Crystal; Space group; Theory; Remark; net spin moment [μB/atom]; observed
Cl2 In1 K1; Fm-3m; r2SCAN+rVV10; -; 0.00; -
Li1 O6 Re1 Sr2; R-3; r2SCAN meta-GGA; -; 0.00; -
Li1 S2 Sb1; Cmc2_1; r2SCAN+rVV10; -; 0.00; -
Li8BaAu; Pmmm; r2SCAN+rVV10; -; 0.00; -
I1 In1 K2 O6; R3; DFT (PBE); -; 0.00; -
Fe1 O7 Re1 V1; R3; r2SCAN+U; the magnetic order is undecided; 0.40; -
LaBi2O4I; P4/mmm; DFT (PBE); -; 0.00; -
PdBr2; Pnnm; r2SCAN meta-GGA; -; 0.00; -
Sn1 Ti1 V1; P-3m1; r2SCAN meta-GGA; -; 0.00; -
Li2 P1 Pt1; F-43m; r2SCAN meta-GGA; -; 0.00; -
Au1 C4 Cs3; Pmmm; HSE06 hybrid DFT; -; 0.00; -
Cl3 Cs1 Li2; I4/mmm; r2SCAN+rVV10; -; 0.00; -
As3 Ga2 Rb1 Zn1; Immm; r2SCAN+rVV10; -; 0.00; -
Br6 Cs2 Cu1 Sb1; P3m1; HSEsol; -; 0.00; -
Li1 Se2 Y1; P3m1; HSE06 hybrid DFT; -; 0.00; -
Ba3 C3 Co1 N3; P6_3/m; DFT (PBE); -; 0.00; -
Cs2SnI3Br3; R3m; r2SCAN+rVV10; -; 0.00; -
F6 Pt1 Rb2; P-3m1; r2SCAN meta-GGA; -; 0.00; -
Lu1 O6 Sb1 Ti1; P312; r2SCAN meta-GGA; -; 0.00; -
B1 Ca1 H1 O3; P2_1; r2SCAN+rVV10; -; 0.00; -
Cu4 In1 Zr1; F-43m; DFT (PBE); -; 0.00; -
Mg3Ti2O7; P-1; HSEsol; -; 0.00; -
Mn3As2; Amm2; r2SCAN meta-GGA; -; 0.00; Mn3As2 (C2/m): saturation moment per atom = 0.1938 μB (magnetometry)
PbAs2O6; P-31m; HSE06 hybrid DFT; -; 0.00; -